Calculated properties

We ran r²SCAN+U shifted to the HSE06 gap on Mo2(PO4)3 [P1, No. 1] and found that its calculated absorption onset energy minus bandgap is 0.11 eV, its photon energy at which the direct absorption coefficient reaches 10 μm⁻¹ is 1.64 eV, its 589 nm absorption coefficient due to k-conserving transitions is 8.2 per μm and its limiting efficiency of a 0.5-micrometre-thick solar cell based on the direct absorption spectrum is 29.0 %. We ran HSE06 on In2AlNSb2 [I-4m2, No. 119] and found that its formation energy from the elements is 0.13 eV per atom. When CsZn4BiAs2 [P4/mmm, No. 123] (+2% [001] uniaxial strain) is calculated with PET-OMat-S (machine-learned potential) (remark: without LO-TO splitting), the highest Γ-point phonon frequency is 202 cm-1. We ran r2SCAN on the (210) A15 Mo3Os surface and found that its work function is 4.48 eV. When a N dopant on an O site in orthorhombic-I zirconia (8c lattice site at (0.0, 0.02, 0.74) in reduced coordinates) is calculated with r²SCAN with HSE06 band edges (remark: further charges may be stable), the N_unpaired (q = +3) is 0.00, the N_unpaired (q = +2) is 1 and the N_unpaired (q = -1) is 0.00. When CaMgPt2O6 [R3, No. 146] is calculated with MACE-MPA-0+D3(BJ) (machine-learned potential), the C44 is 74.26 GPa, the Poisson's ratio from the Hill-averaged bulk and shear moduli is 0.349, the vL (polycrystal) is 5.588 km/s, the vt (polycrystal) is 2.693 km/s and the elastic Debye temperature θD is 399.8 K. When K2MoI4O14 [C2/c, No. 15] is calculated with r2SCAN, the V/N is 16.3 Å3/atom. Experiment gives K2MoI4O14 (C2/c) a volume of 16.26 Å³/atom (293 K, diffraction). We ran r2SCAN on La5Si2BO13 [Pm] and found that its B 2p PDOS per atom integrated over occupied states is 1.0, its occupied B 2p band centre relative to the VBM is -3.91 eV, its O 2p PDOS per atom integrated over occupied states is 4.9 and its occupied O 2p band centre relative to the VBM is -2.33 eV. When Na6SrI8 [Fm-3m, No. 225] is calculated with r²SCAN+rVV10, the I 5p PDOS per atom integrated over occupied states is 5.7 and the occupied I 5p band centre relative to the VBM is -0.97 eV. We ran r2SCAN on CoIr [C2/m, No. 12] and found that its free-carrier plasma frequency is 4.38 eV, its Fermi-surface rms average of vF is 3.03 ×10⁵ m/s, its ρ0 × λ is 8.93 ×10⁻¹⁶ Ω m², its ħω_p,min is 2.92 eV, its maximum plasma frequency is 5.74 eV and its ρλ along the most favorable axis is 5.72 ×10⁻¹⁶ Ω m². When B on Si's site in CaAlSiO4F [C2/c] is calculated with r²SCAN with HSE06 band edges (remark: further charges may be stable), the 0–0 transition energy for electron capture starting from charge state 0 is 5.55 eV, the lattice relaxation energy for electron capture by the 0 charge state is 1.48 eV, the mean energy of the phonons coupled to electron capture by a center of charge 0 is 78 meV, the Huang–Rhys factor (lower bound) for electron capture in the 0 charge state is 19.0, the classical electron capture barrier ΔEb (initial charge 0) is 2.80 eV and the PL peak position for radiative electron capture by the 0 charge state is 4.07 eV. We ran r2SCAN on Cs2U3O8(TeO3)2 [P-1, No. 2] and found that its Cs 5p PDOS per atom integrated over occupied states is 6.0, its occupied Cs 5p band centre relative to the VBM is -6.36 eV, its U 6d PDOS per atom integrated over occupied states is 1.7, its occupied U 6d band centre relative to the VBM is -3.33 eV, its U 5f PDOS per atom integrated over occupied states is 2.6 and its occupied U 5f band centre relative to the VBM is -1.85 eV. We ran r2SCAN on Sc4In5Al2 [P2/m, No. 10] and found that its single-crystal elastic constant C44 is 61.0 GPa, its single-crystal elastic constant C55 is 40.0 GPa, its single-crystal elastic constant C66 is 61.8 GPa, its single-crystal elastic constant C15 is -6.1 GPa, its single-crystal elastic constant C25 is 2.0 GPa and its single-crystal elastic constant C35 is 5.1 GPa. When BaCuTeF [P4/nmm, No. 129] is calculated with HSE06+SOC, the intrinsic carrier concentration at 900 K is 1.1e+15 cm⁻³. When Pb2SiSe4 [P2_1/c, No. 14] is calculated with r²SCAN+rVV10, the minimum silicon–selenium bond distance d_min is 2.27 Å and the minimum lead–selenium bond distance d_min is 2.89 Å. We ran r2SCAN on the (001) Hf2Zr2CuAu surface [Cmmm, No. 65] and found that its surface energy σ is 1.97 J/m². When Rh3Se8 on β-Ga2O3(100) is calculated with r2SCAN, the interfacial energy is 1.26 J/m². We ran r²SCAN+SOC on hole carriers in ZnAlAsS [R3m, No. 160] and found that its Seebeck coefficient at room temperature and a carrier concentration of 1e+18 cm⁻³ is 419 uV/K, its Seebeck coefficient at room temperature and a carrier concentration of 1e+19 cm⁻³ is 233 uV/K, its Seebeck coefficient at room temperature and a carrier concentration of 1e+20 cm⁻³ is 106 uV/K and its Seebeck coefficient at room temperature and a carrier concentration of 1e+21 cm⁻³ is 43 uV/K. We ran HSE06 on La on Hf's site next to Si on Hf's site in HfZrO4 [Pc] (an ordered alloy) and found that its association energy for neutral defects (positive if bound) is 0.99 eV. When Y3IrO7 [P2_1/m, No. 11] is calculated with r2SCAN, the net magnetization is 0.00 μ_B/atom. We ran r²SCAN+U on BaSrNiO4 [I4mm, No. 107] and found that its minimum nickel–oxygen bond distance d_min is 1.91 Å, its minimum strontium–oxygen bond distance d_min is 2.57 Å and its minimum barium–oxygen bond distance d_min is 2.60 Å. When Mn4Pd5Cu [Pmmm, No. 47] is calculated with r2SCAN, the net magnetization is 0.00 μ_B/atom. When spinel cadmium indate [Fd-3m, No. 227] ((111)-plane biaxial strain: +2.4%, cell clamped out of plane) is calculated with HSE06, the softest optical mode frequency at q = 0 (negative if unstable) is 90.99 cm-1. When Tl2RhNp3O12 [P1, No. 1] is calculated with r2SCAN, the hull distance is 76 meV atom⁻¹, the atomisation energy per atom is 5.42 eV per atom, the ρ is 7.38 g cm⁻³ and the formation energy with SOC is -2.286 eV per atom. We ran r²SCAN+rVV10 on Ca4Te3I2 [C2/m, No. 12] and found that its formation energy from the elements is -1.86 eV per atom. We ran r2SCAN on HgPt2Se3 [P-3m1] and found that its calculated band gap with SOC is 0.00 eV. When LaAlUO6 [P-31c, No. 163] is calculated with r2SCAN, the formation energy from the elements is -3.41 eV per atom. When Zn2VN3 [Cmc21] is calculated with HSE06, the calculated energy band gap is 2.35 eV. Experiment gives Zn2VN3 (alloy, P63mc) a band gap of 2.15 eV (film, optical transmittance edge). We ran r2SCAN on Sc6GaSi2 [Immm, No. 71] and found that its formation energy from the elements is -0.62 eV per atom. We ran HSE06 on Nb10Pb7 [P-31m] (-2.4% biaxial strain in the (0001) plane) and found that its V/N is 20.5 Å3/atom. When nitrosonium hexafluorophosphate [R3m, No. 160] is calculated with HSE06, the calculated lowest direct bandgap is 4.13 eV. When BeZn4SSe4 [R3m, No. 160] is calculated with PBEsol, the softest optical mode frequency at q = 0 (negative if unstable) is 40.90 cm-1.